Crystal	Space group	Case	expt.	Theory	Remark	Result
Y2V2O7	Fd-3m	neutral Y vacancy, Y-rich	-	r2SCAN+U	-	variation of the total magnetic moment -3 μ_B
Zr2NiSi	P2_1/m, #11	-	-	r²SCAN	-	electrical resistivity at 300 K 59.0 micro-ohm cm
Ca3Zn3Al8	Immm, #71	-	-	r²SCAN	-	energy width ΔE of the hyperbolic window 0.00 eV; average interband contribution to Im(ε) in the 800–2500 nm range 45
ScGaAlN3	I4mm, #107	ε_biax = +4.5% in the (110) plane, all other strains zero	-	HSE	-	calculated min. direct gap 2.083 eV; strain energy 56.34 meV/atom; average in-plane stress (σ_xx + σ_yy)/2 (tensile > 0) 17.84 GPa
RbPaVO4	Imma, #74	-	-	r2SCAN+U	-	minimum protactinium–oxygen bond distance d_min 2.10 Å; minimum vanadium–oxygen bond distance d_min 2.20 Å; minimum rubidium–oxygen bond distance d_min 2.54 Å
MgIn4SnSe8	R3m, #160	-	-	r2SCAN+rVV10	-	average frequency weighted by the Mg partial VDOS 224 cm^-1; average frequency weighted by the In partial VDOS 105 cm^-1; average frequency weighted by the Sn partial VDOS 100 cm^-1; average frequency weighted by the Se partial VDOS 130 cm^-1
Sr2ZnP2	Ibam	interstitial H, in the growth that favours it most	-	r2SCAN+rVV10 with HSE06 band edges	-	energy of formation for net charge +1 with the electron chemical potential at the VBM 0.45 eV; energy of formation for net charge -1 with the electron chemical potential at the VBM 2.17 eV
YVN2	R-3m, #166	-	-	HSE	-	lowest zone-center optical phonon frequency (negative if imaginary) 127.0 cm^-1
InGaP2	P3m1, #156	-1.5% biaxial strain parallel to (0001)	-	r²SCAN	-	strain energy 5.896 meV/atom; average in-plane stress (σ_xx + σ_yy)/2 (tensile > 0) -2.704 GPa
SrGa2O4	Fd-3m, #227	-	SrGa2O4 (P21/c): volume = 14.42 Å³/atom (diffraction)	SevenNet-l3i5 (machine-learned potential)	-	volume 13.1 Å³/atom
UAsP	P4/nmm	(100) surface, ending in UAsP over UAsP	-	r²SCAN	-	direction-averaged surface stress (tensile positive) 0.8 N/m
YMg(100) grown on Sr2TiO4(001)	-	-	-	r2SCAN+rVV10	this method failed a lab check: work of separation	work of separation (WoS) 2.20 J/m²
Ca5TaN5	Pbcm	-	-	r²SCAN	-	44 component of the elastic stiffness tensor in Voigt notation 51.9 GPa; 55 component of the elastic stiffness tensor in Voigt notation 50.9 GPa; 66 component of the elastic stiffness tensor in Voigt notation 26.8 GPa
RbBa2PCl2	P-3m1, #164	-	-	r2SCAN+rVV10	-	shear modulus G 15 GPa; modulus of elasticity 38 GPa
TaNbPd	P4/nmm, #129	ε_biax = -4.5% in the (001) plane, all other strains zero	-	SCAN+rVV10	-	calculated bandgap energy 0.00 eV
Cs3AuPb4	Pmmn, #59	-	-	HSE	-	calculated bandgap energy 0.86 eV